Within r2SCAN+rVV10, Cs2MgSn3Se8 [P212121] is found to have a cell volume per atom of 33.2 A^3/atom. When Cs2MgSn3Se8 (P212121) is measured, the volume is 33.29 Å³/atom (293 K, diffraction).

HfTiS₂Se₂ [P3m1, trigonal] was studied in rVV10, where its cell volume per atom equals 23.0 A^3/atom.

CdTa₃B₈ [P6/mmm, hexagonal] was studied in HISS+SOC (remark: doubtful: the cell isn't fully relaxed), where its cell volume per atom equals 9.7 A^3/atom.

Ti₃Ta₅C₄ [R3m, rhombohedral] was studied in r²SCAN, where its cell volume per atom equals 13.6 A^3/atom.

Ge₄SnSSe₄ [R3m, rhombohedral] was studied in HISS (remark: doubtful: it relaxed to a cell whose proportions differ from the given one's by over 8%), where its cell volume per atom equals 24.4 A^3/atom.

C5H2Cl2N4 [P212121] was studied in r2SCAN+rVV10, where its cell volume per atom equals 13.1 A^3/atom. Experiment gives it a volume of 13.51 Å³/atom (120 K, diffraction).

Within r²SCAN, Mg2RhIn [I-4m2] is found to have a cell volume per atom of 17.5 A^3/atom.

ordered Sn₀.₅Si₀.₅O₂ [I4̄, tetragonal] (under an applied pressure of 5 GPa) was studied in PET-MAD-S 1.6 (machine-learned potential) (remark: doubtful: it relaxed to a cell whose proportions differ from the given one's by over 8%), where its cell volume per atom equals 14.5 A^3/atom.

silver niobate [P4mm, tetragonal] was studied in SCAN, where its cell volume per atom equals 12.8 A^3/atom. When AgNbO3 (Pbcm) is measured, the volume is 12.15 Å³/atom (292 K, diffraction).

Within r²SCAN, Y₄Rh₉Ga₅ [R3̄m, rhombohedral] is found to have a cell volume per atom of 17.1 A^3/atom.

Within r²SCAN, Ba₃MoTcO₇ [Cmcm, orthorhombic] is found to have a cell volume per atom of 14.6 A^3/atom.

Pd₆Co [C2/m, monoclinic] was studied in EAM (force field), where its cell volume per atom equals 14.3 A^3/atom.

Within r²SCAN, Sc5Co2Ge [I4/mcm] is found to have a cell volume per atom of 19.1 A^3/atom.

NiAlSi [Cmce, orthorhombic] was studied in r²SCAN, where its cell volume per atom equals 13.6 A^3/atom.

A random alloy of Ti₃Al₀.₅In₀.₅C [Pm3̄m, cubic] was studied in r²SCAN, where its cell volume per atom equals 14.8 A^3/atom.

Within optB86b-vdW, GaSe [C2/m] is found to have a cell volume per atom of 24.7 A^3/atom. Experimentally, GaSe (P63/mmc) has a volume of 24.13 Å³/atom (diffraction).

Within r²SCAN, Mg₂Cd₃Se₂Te₃ [Imm2, orthorhombic] (under an applied pressure of 2 GPa) is found to have a cell volume per atom of 30.5 A^3/atom.

Within r²SCAN, Sr₂(OH)₂IBr [Cm, monoclinic] is found to have a cell volume per atom of 22.6 A^3/atom.

Within optB86b-vdW, Lu₄CS₃ [I4/mmm, tetragonal] is found to have a cell volume per atom of 18.3 A^3/atom.

Ga₃B₂SbN₃As₃ [P31m, trigonal] was studied in r²SCAN, where its cell volume per atom equals 14.9 A^3/atom.

Within r2SCAN+rVV10, Cr3Ir [Pm-3n] (+3% biaxial strain in the (001) plane) is found to have a cell volume per atom of 12.6 A^3/atom. Experiment gives unstrained Cr3Ir (Pm-3n) a volume of 12.71 Å³/atom (diffraction).

Within r2SCAN+rVV10, Li₂CuIBr₂ [Cmc2₁, orthorhombic] is found to have a cell volume per atom of 25.6 A^3/atom.

Within MACE-MPA-0 (machine-learned potential), LuCoC [P4₂/mmc, tetragonal] is found to have a cell volume per atom of 14.2 A^3/atom.

vanadyl phosphate [P4/n, tetragonal] was studied in r2SCAN+rVV10, where its cell volume per atom equals 10.9 A^3/atom. Experimentally, VO(PO4) (Pnma) has a volume of 11.87 Å³/atom (diffraction).

As₆S₂Te₇ [C2/m, monoclinic] was studied in r2SCAN+D3(BJ), where its cell volume per atom equals 26.6 A^3/atom.

Within r²SCAN, Y₂VIr₄Ge₃ [P4̄m2, tetragonal] is found to have a cell volume per atom of 17.6 A^3/atom.

Within r2SCAN+rVV10, C₈H₈F₆N₂O₄S₂ [Cc, monoclinic] is found to have a cell volume per atom of 10.7 A^3/atom.

Within PET-OMAD-S (machine-learned potential), Ru₄Al₅Ge [Cmmm, orthorhombic] is found to have a cell volume per atom of 13.4 A^3/atom.

Ba₂PdPt₄Ga₃ [P4̄m2, tetragonal] was studied in r²SCAN, where its cell volume per atom equals 20.9 A^3/atom.

Within r²SCAN, Yb₄Si₂O₇S₃ [I4₁/amd, tetragonal] is found to have a cell volume per atom of 14.3 A^3/atom. When Yb4Si2O7S3 (I41/amd) is measured, the volume is 13.87 Å³/atom (diffraction).

Within r2SCAN+rVV10, C₆H₁₆AuBF₄N₄ [C2/c, monoclinic] is found to have a cell volume per atom of 8.7 A^3/atom. In the lab, it shows a volume of 9.34 Å³/atom (90 K, diffraction).

Ba₂Be₂PuO₆ [R3̄m, rhombohedral] was studied in r²SCAN, where its cell volume per atom equals 14.5 A^3/atom.